Task: estimate the PBEsol result for CsCl-type RuZr.
Answer: density 9.449 g/cm³, mean distance to the nearest neighbour 2.800 Å, lattice constant a 3.233 Å and mean distance from the Zr site to its 8 nearest neighbours 2.800 Å
In experiments on it, a = 3.25 Å (diffraction).